Crystal, Symmetry, Theory, Remark, Result, experiment
IrAuZn2, I4/mmm, DFT-r2SCAN, -, density of states at the Fermi energy 0.25 per eV per atom, -
tetragonal In₁₄GaSn, P4/mmm, DFT-r2SCAN, -, ΔH_f 0.03 eV per atom, -
tetragonal YGa₅Al, P4/mmm, DFT-r2SCAN, -, L* 90; colour parameter a* 0.00; b* (CIELAB color) 6; chroma C* 6, -
tetragonal MgLaCoAl₂, P4/mmm, SevenNet-l3i5 (machine-learned potential), without LO-TO splitting, highest phonon wavenumber at q = 0 (without LO–TO splitting) 483 1/cm, -
"hexagonal Ti(10-10) contact on rhombohedral Al₂O₃(01-12), fit 2", -, r2SCAN+rVV10 with HSE06 band edges, this method failed a lab check: a barrier's change between two metals on one substrate, n-type Schottky barrier 3.42 eV; p-type Schottky barrier 4.77 eV, -
orthorhombic NiPtCu, Imm2, DFT-r2SCAN, -, N(E_F) with SOC 0.76 per eV per atom; cohesion energy calculated with SO coupling 4.61 eV per atom, -
hexagonal FePt₂, P-62m, DFT-r2SCAN, -, imaginary dielectric function ε_2 (interband only) at 0.5 eV 43; imaginary dielectric function ε_2 (interband only) at 0.75 eV 43; imaginary dielectric function ε_2 (interband only) at 1 eV 36; imaginary dielectric function ε_2 (interband only) at 1.25 eV 31; imaginary dielectric function ε_2 (interband only) at 1.5 eV 29; imaginary dielectric function ε_2 (interband only) at 2 eV 25, -
rhombohedral Ba₃(AsO₄)₂, R-3m, DFT-r2SCAN, -, 300 K volume 16.09 Å3/atom; density ρ at T = 300 K 5.48 g/cm³; bulk modulus without zero-point or thermal effects 77 GPa, "volume = 15.63 Å³/atom (diffraction), density = 5.6 g/cm³ (trigonal)"